Task: estimate the r2SCAN result for CaMgFeTe₃ in P2₁/m.
Answer: largest atomic moment 3.37 μB, magnetisation 0.00 T, size of the spin polarisation at Fermi level 0.00 % and lead of parallel spins over the best other order -120 meV per magnetic atom

Q: What does r2SCAN give for FeAlGe₂ in P3̄m1 (remark: the magnetic order is undecided)?
A: The largest atomic moment is 2.51 μB, the magnetisation is 0.00 T, the size of the spin polarisation at Fermi level is 0.00 % and the lead of parallel spins over the best other order is -1 meV per magnetic atom.

Q: What does r2SCAN+U give for LiV2F6 in P42/mnm?
A: The largest atomic moment is 1.92 μB, the magnetisation is 0.58 T, the size of the spin polarisation at Fermi level is 100 % and the lead of parallel spins over the best other order is 13 meV per magnetic atom.

Task: estimate the r2SCAN result for Ca₄Nd₄Cu₃Al₂O₁₆ in Cmcm (remark: 4f moments left out).
Answer: largest atomic moment 0.49 μB, magnetisation 0.00 T and lead of parallel spins over the best other order -60 meV per magnetic atom

Task: estimate the r2SCAN result for Mn₂Co₃Ga in Cmmm.
Answer: largest atomic moment 3.30 μB, magnetisation 0.00 T, size of the spin polarisation at Fermi level 0.00 % and lead of parallel spins over the best other order -9 meV per magnetic atom

Q: What does r2SCAN give for Li₅Cu₂Fe₅O₁₂ in C2?
A: The largest atomic moment is 3.86 μB, the magnetisation is 0.16 T and the lead of parallel spins over the best other order is -84 meV per magnetic atom.

Task: estimate the r2SCAN result for Ruddlesden–Popper Gd₂Ti₂O₅S₂.
Answer: largest atomic moment 6.91 μB, magnetisation 0.00 T and lead of parallel spins over the best other order -2 meV per magnetic atom

Task: estimate the r2SCAN+U+rVV10 result for Mn13Ge2I24 in P1 (remark: the magnetic order is undecided).
Answer: largest atomic moment 4.62 μB and magnetisation 0.04 T

Q: What does r2SCAN+U+rVV10 give for Co₄Mn₉O₂₆ in P3c1?
A: The largest atomic moment is 2.68 μB, the magnetisation is 0.81 T and the lead of parallel spins over the best other order is -1 meV per magnetic atom.

Q: What does HSE06 give for SrLaPrCo2ThO8 in P4bm (remark: 4f moments left out)?
A: The largest atomic moment is 2.48 μB, the magnetisation is 0.00 T and the lead of parallel spins over the best other order is -70.4 meV per magnetic atom.

Task: estimate the r2SCAN result for trirutile-type NiTa₂O₆.
Answer: largest atomic moment 1.66 μB, magnetisation 0.00 T and lead of parallel spins over the best other order -7 meV per magnetic atom
Measurements on it find an ordered moment of 1.6 μB (for Ni, 1.5 K, neutron powder diffraction).

Q: What does r2SCAN+U give for Ca₃BeCo₁₆O₃₂ in P1?
A: The largest atomic moment is 1.05 μB, the magnetisation is 0.00 T and the lead of parallel spins over the best other order is -14 meV per magnetic atom.

Task: estimate the r2SCAN+D4 result for LiB₂₆N₂₆ in R3̄ (remark: the magnetic order is undecided).
Answer: largest atomic moment 0.02 μB, magnetisation 0.02 T and size of the spin polarisation at Fermi level 32 %

Task: estimate the r2SCAN result for Mn₂Pd₄InSb in R3̄m.
Answer: largest atomic moment 4.22 μB, magnetisation 0.79 T, size of the spin polarisation at Fermi level 18 % and lead of parallel spins over the best other order 25 meV per magnetic atom

Task: estimate the r2SCAN result for Ti₄Ir₂Au₂Zn in I4/mmm.
Answer: largest atomic moment 0.58 μB, magnetisation 0.00 T and size of the spin polarisation at Fermi level 0.00 %

Q: What does r2SCAN give for Co₅Al in P4/mmm?
A: The largest atomic moment is 2.01 μB, the magnetisation is 1.43 T, the size of the spin polarisation at Fermi level is 48 % and the lead of parallel spins over the best other order is 30.4 meV per magnetic atom.